Simulation summary

CaAl2SiO6 (C2) by r2SCAN → B/G 1.70, vl 8.83 km/s, transverse sound velocity 5.07 km/s, average acoustic velocity 5.63 km/s, Debye temperature 765 K, κL,min 2.2 W/m-K [expt.: CaAl2SiO6 (alloy, C2/c): Debye temperature = 820 K (calorimetric, T^3 law applied to the lowest-temperature adiabatic heat capacities)]
Na2CaUS4 (I-4m2) by r2SCAN → shortest U–S distance 2.64 angstrom, shortest Na–S distance 2.81 angstrom, shortest Ca–S distance 2.82 angstrom